Calculated properties

Within r2SCAN, TiAl3-type Pd3In in I4/mmm is found to have an a of 4.115 Å and a cell length c of 7.548 Å. In the lab, it shows a = 4.1, c = 7.476 Å.

C17H12FNO in P-1 was studied in r²SCAN+rVV10, where its Pugh's ductility index (B/G) equals 2.16, its longitudinal sound velocity vL equals 3.71 km s⁻¹, its speed of sound (transverse waves) equals 1.98 km s⁻¹, its Debye sound velocity vD equals 2.22 km s⁻¹, its Debye temperature equals 313 K and its minimum lattice thermal conductivity equals 0.96 W/mK.

antiperovskite Sr₃PbO in Pm3̄m ((110) in-plane biaxial strain of -2%) was studied in AM05, where its lowest zone-center optical phonon frequency (negative if imaginary) equals 67.98 1/cm.

CuHg₂AlSe₄ in I4̄2m was studied in r²SCAN+rVV10, where its density equals 6.73 g/cc, its decomposition energy ΔEd (compound minus competing phases) equals 21 meV per atom and its atomisation energy per atom equals 3.00 eV atom⁻¹.

FeSi₁₆C₁₅ in Cm was studied in r2SCAN, where its K0 equals 208 GPa.

Within r2SCAN, the 119Sn Mössbauer spectrum of BaSnNb2O8 in C2/m is found to have an isomer shift (IS) at the Sn site relative to CaSnO₃ or SnO₂ of -0.04 mm/s, a nuclear quadrupole splitting of Sn of 0.39 mm/s, a tin electric field gradient (Vzz) of -4.67 ×10²¹ V/m² and a tin electric field gradient (EFG) asymmetry parameter of 0.24.

CsTl₂AgI₄ in Cmcm was studied in r²SCAN+rVV10, where its occupied Ag 4d band center relative to the valence band maximum equals -3.19 eV, its 5p orbital population per I atom (occupied states) equals 5.4 and its occupied I 5p band center relative to the valence band maximum equals -1.88 eV.

V₄Mo₄Cr in I4/mmm was studied in r2SCAN, where its vanadium electric field gradient (Vzz) equals -0.05 ×10²¹ V/m², its vanadium electric field gradient (EFG) asymmetry parameter equals 0.67, its V quadrupolar coupling magnitude equals 0.067 MHz, its highest pure quadrupole resonance frequency of vanadium equals 0.014 MHz, its chromium electric field gradient (Vzz) equals 0.98 ×10²¹ V/m² and its chromium electric field gradient (EFG) asymmetry parameter equals 0.00.

Within r2SCAN, MgV3N4 in P63/mmc is found to have a density of 5.54 g/cc, a decomposition energy ΔEd (compound minus competing phases) of 53 meV per atom, an atomisation energy per atom of 5.59 eV atom⁻¹ and a N(EF) of 0.45 per eV per atom.

Ga₄SnS₇ in Pc was studied in r2SCAN, where its E(VB) − E(VB−1) equals 0.00 eV.

BaPt2S3 in P41212 was studied in r2SCAN (remark: signs depend on the cell's orientation), where its 41 component of the linear electro-optic tensor r equals -0.46 pm/V.

Within HSE06 + SOC, electrons in MgGaAlTe4 in I-4 is found to have a thermopower at 600 K for a doping level of 1e+18 cm⁻³ of -458 μV/K, a thermopower at 600 K for a doping level of 1e+19 cm⁻³ of -266 μV/K, a thermopower at 600 K for a doping level of 1e+20 cm⁻³ of -114 μV/K and a thermopower at 600 K for a doping level of 1e+21 cm⁻³ of -64 μV/K.

Within r2SCAN, KCu4Se3 in P4/mmm is found to have a ΔHf of -0.45 eV atom⁻¹.

Ga in C2/m was studied in r2SCAN, where its width of the hyperbolic region equals 0.00 eV and its average interband dielectric loss factor ε″ over the 800–2500 nm band equals 47.

P6₃mc GaN(0001)B grown on R3m MoS₂(0001), lattice match 2 was studied in r²SCAN+rVV10 with HSE06 band edges, where its band offset VBM(GaN) − VBM(MoS₂) equals 0.312 eV and its band offset CBM(GaN) − CBM(MoS₂) equals 2.10 eV.

monolayer MoTe₂ contacted by ZrN(100) was studied in r²SCAN+rVV10 with HSE06 band edges (remark: this method failed a lab check: a barrier's change between two contacts, against spectra), where its ΦBn equals 0.467 eV and its ΦBp equals 0.909 eV.

Within r²SCAN+rVV10, C19H38O7 in P1 is found to have a mean C Bader volume of 7.2 Å3, a mean H Bader volume of 5.1 Å3 and a mean O Bader volume of 16.9 Å3.

Cu3TeS3F in R3m was studied in r2SCAN (remark: signs depend on the cell's orientation), where its second-harmonic generation coefficient d22 equals 123 pm/V, its second-harmonic generation coefficient d33 equals 53.5 pm/V and its second-harmonic generation coefficient d31 equals -39.2 pm/V.

The (100) face of AlZrTaO₆ in P4₂nm (4.7 Å thick film) was studied in r2SCAN, where its surface electron affinity equals 3.75 eV.

BaP₄O₁₁ in P2₁/c was studied in r²SCAN shifted to the HSE06 gap, where its direct optical absorption onset E_onset at 1 μm⁻¹ equals 7.95 eV, its calculated optical absorption onset relative to Eg equals 0.81 eV, its direct optical absorption onset E_onset at 10 μm⁻¹ equals 9.04 eV, its α at 589 nm (direct transitions only) equals 0.00 per μm and its ideal solar cell efficiency for a 0.5 μm thick absorber with direct absorption only equals 0.0 %.

Within r²SCAN+rVV10, PdPtTe in P2₁/m (spin-restricted) is found to have a density of 12.15 g/cc, an atomisation energy per atom of 4.48 eV atom⁻¹ and a N(EF) of 0.457 per eV per atom.

Ho₂Te₄O₁₁ in C2/c was studied in r2SCAN, where its electron band mass equals 2.30 mₑ.

AgGaSe₂ in P4₂/m was studied in HSE06, where its elastic stiffness c33 equals 39.93 GPa, its elastic stiffness c44 equals 1.71 GPa, its ν (Hill average) equals 0.229, its polycrystalline longitudinal sound velocity equals 1.639 km s⁻¹, its polycrystalline transverse sound velocity equals 0.972 km s⁻¹ and its elastic-constant Debye temperature TD equals 98.47 K. In the lab, AgGaSe2 (chalcopyrite, I-42d) shows a Debye temperature of 156 K.

CrBr₃ in P6₃/mcm was studied in r²SCAN+U+rVV10, where its density equals 4.35 g/cc and its decomposition energy ΔEd (compound minus competing phases) equals 37 meV per atom. In experiments on CrBr3 (R-3), the density is 4.68 g/cm³.

BiSiTe3 in P-31m was studied in HSE06 + SOC, where its undoped Seebeck coefficient at 300 K equals -304 μV/K, its undoped Seebeck coefficient at 600 K equals -168 μV/K and its undoped Seebeck coefficient at 900 K equals -94 μV/K.

Within r2SCAN, Ca₅Ga₆O₁₄ in Cmc2₁ is found to have a nearest-neighbour Ga–O distance of 1.80 Å and a nearest-neighbour Ca–O distance of 2.28 Å.

Within r²SCAN+rVV10, FeTa₂Te₆ in C2/m is found to have a density of 7.79 g/cc, an atomisation energy per atom of 4.32 eV atom⁻¹ and a N(EF) of 0.129 per eV per atom.

Interstitial C in alpha-Al2O3 in R-3c was studied in r²SCAN with HSE06 band edges (remark: further charges may be stable), where its no. of unpaired e⁻ (charge +4) equals 0.00, its no. of unpaired e⁻ (charge +3) equals 1, its no. of unpaired e⁻ (charge +2) equals 0.00, its no. of unpaired e⁻ (charge 0) equals 0.00, its no. of unpaired e⁻ (charge -1) equals 1 and its no. of unpaired e⁻ (charge -2) equals 0.00.

Within r2SCAN, Zr₅AlSb₃ in P6₃/mcm is found to have an elastic tensor component C11 of 220 GPa, an elastic tensor component C12 of 73.3 GPa, an elastic tensor component C13 of 57.0 GPa, an elastic tensor component C33 of 244 GPa and an elastic tensor component C44 of 60.9 GPa.

GeAsP in C2 was studied in r²SCAN+rVV10, where its K0 equals 26 GPa.

Electrons in the conduction band of hexagonal antiperovskite Ba₃SbN was studied in r²SCAN + SOC (remark: The undoped crystal's own electrons and holes change the coefficient by 10 μV/K or more up to 10¹⁸ per cm³ at 900 K, and the second set's often at heavier doping and lower temperature too. Those values hang on the gap, and on giving electrons and holes the same relaxation time. r2SCAN usually makes a gap too narrow. HSE06 gives these bands a gap of 1.30 eV), where its thermopower at 300 K for a doping level of 1e+18 cm⁻³ equals -444 μV/K, its thermopower at 300 K for a doping level of 1e+19 cm⁻³ equals -254 μV/K, its thermopower at 300 K for a doping level of 1e+20 cm⁻³ equals -101 μV/K and its thermopower at 300 K for a doping level of 1e+21 cm⁻³ equals -43 μV/K.

C₁₈H₁₁O₇PRe₂ in P1̄ was studied in r²SCAN+rVV10, where its average net Bader charge per Re atom equals 1.15 e, its average net Bader charge per H atom equals 0.08 e, its average net Bader charge per C atom equals 0.19 e, its average net Bader charge per P atom equals 1.81 e and its average net Bader charge per O atom equals -1.20 e.